Mg2CdSe3 (#9)
functional: GW (G0W0 from r2SCAN)
calculated smallest direct band-gap energy Eg,dir: 3.55 eV
renormalisation factor Z at the valence-band maximum: 0.78
renormalisation factor Z at the conduction-band minimum: 0.82
calculated energy gap including spin-orbit interaction: 3.43 eV
calculated spin-orbit-corrected direct band-gap energy: 3.43 eV

BaReF8 (#129)
functional: HSE06 hybrid DFT
calculated smallest direct band-gap energy Eg,dir: 3.32 eV

Cs2Nb4O11 (Imma)
functional: HSE06 hybrid DFT
calculated smallest direct band-gap energy Eg,dir: 4.66 eV
calculated energy gap including spin-orbit interaction: 4.57 eV
lab value: Cs2Nb4O11 (orthorhombic antiferroelectric low-temperature phase, Pnna): band gap = 3.55 eV (single crystal, 300 K, spectroscopic ellipsometry); Cs2Nb4O11 (pyrochlore-like): band gap = 3.7 eV

CaSb2F12 (#5)
functional: HSE06 hybrid DFT
calculated smallest direct band-gap energy Eg,dir: 7.31 eV
calculated energy gap including spin-orbit interaction: 7.26 eV
calculated spin-orbit-corrected direct band-gap energy: 7.30 eV

GeSi2Te5 (P21/c)
functional: r2SCAN+rVV10
calculated smallest direct band-gap energy Eg,dir: 1.09 eV

C3H6ClNO (#14)
functional: HSE06 hybrid DFT
calculated smallest direct band-gap energy Eg,dir: 6.54 eV
calculated energy gap including spin-orbit interaction: 6.49 eV

bismuth orthotantalate (BiTaO4) (#2)
functional: HSE06 hybrid DFT
calculated smallest direct band-gap energy Eg,dir: 4.21 eV
calculated energy gap including spin-orbit interaction: 3.80 eV
calculated spin-orbit-corrected direct band-gap energy: 3.82 eV
lab value: band gap = 3.06 eV (powder, UV-vis diffuse reflectance), band gap = 2.77 eV (powder, UV-visible diffuse reflectance)

InAlSb2 (P-4m2)
functional: r2SCAN+rVV10
calculated smallest direct band-gap energy Eg,dir: 1.02 eV

CsEr2Ag3Te5 (#63)
functional: r2SCAN+rVV10
remark: 4f levels left out
calculated smallest direct band-gap energy Eg,dir: 1.40 eV
calculated energy gap including spin-orbit interaction: 1.12 eV
calculated spin-orbit-corrected direct band-gap energy: 1.21 eV

InAlVF6 (P312)
functional: HSE06 hybrid DFT
calculated smallest direct band-gap energy Eg,dir: 3.30 eV

KAg3TiS4 (#215)
functional: HSE06 hybrid DFT
calculated smallest direct band-gap energy Eg,dir: 3.02 eV
calculated energy gap including spin-orbit interaction: 2.43 eV

Ba2AgSb (Fm-3m)
functional: HSE06 hybrid DFT
calculated smallest direct band-gap energy Eg,dir: 0.90 eV

Cu2CdGeTeSe3 (#8)
functional: HSE06 hybrid DFT
calculated smallest direct band-gap energy Eg,dir: 0.79 eV
calculated energy gap including spin-orbit interaction: 0.67 eV

tricalcium tungstate (Ca3WO6) (#12)
functional: HSE06 hybrid DFT
calculated smallest direct band-gap energy Eg,dir: 4.62 eV
calculated energy gap including spin-orbit interaction: 4.59 eV
calculated spin-orbit-corrected direct band-gap energy: 4.60 eV
lab value: Ca3WO6 (P21/c): band gap = 3.6 eV (powder, diffuse reflectance)

germanium(II) iodide (GeI2) (#227)
functional: HSE06 hybrid DFT
calculated smallest direct band-gap energy Eg,dir: 3.01 eV
lab value: GeI2 (P-3m1): band gap = 2.59 eV (optical measurement)

Sr3CeNp2N6 (#12)
functional: HSE06 hybrid DFT
calculated smallest direct band-gap energy Eg,dir: 1.19 eV

chromic arsenate (CrAsO4) (#65)
functional: HSE06 hybrid DFT
calculated smallest direct band-gap energy Eg,dir: 3.30 eV

Li2InVF6 (#1)
functional: HSE06 hybrid DFT
calculated smallest direct band-gap energy Eg,dir: 3.34 eV

SeF (P1)
functional: HSE06 hybrid DFT
calculated smallest direct band-gap energy Eg,dir: 2.44 eV
calculated energy gap including spin-orbit interaction: 2.22 eV

Ba2Sr(AsO4)2 (R-3m)
functional: r2SCAN meta-GGA
calculated smallest direct band-gap energy Eg,dir: 5.34 eV

HfGeSe3 (#62)
functional: HSE06 hybrid DFT
calculated smallest direct band-gap energy Eg,dir: 1.32 eV
calculated energy gap including spin-orbit interaction: 1.27 eV
calculated spin-orbit-corrected direct band-gap energy: 1.29 eV

Mg3ZnS4 (#215)
functional: HSE06 hybrid DFT
calculated smallest direct band-gap energy Eg,dir: 4.08 eV
ρ: 2.51 g/cm3
energy above the lowest-energy combination of other phases: 25 meV per atom

Ra2GdSbO6 (#225)
functional: HSE06 hybrid DFT
calculated smallest direct band-gap energy Eg,dir: 5.25 eV
calculated energy gap including spin-orbit interaction: 5.26 eV

Sc3Cu3Sb4 (I-43d)
functional: HSE06 hybrid DFT
calculated smallest direct band-gap energy Eg,dir: 0.64 eV
calculated energy gap including spin-orbit interaction: 0.45 eV
calculated spin-orbit-corrected direct band-gap energy: 0.55 eV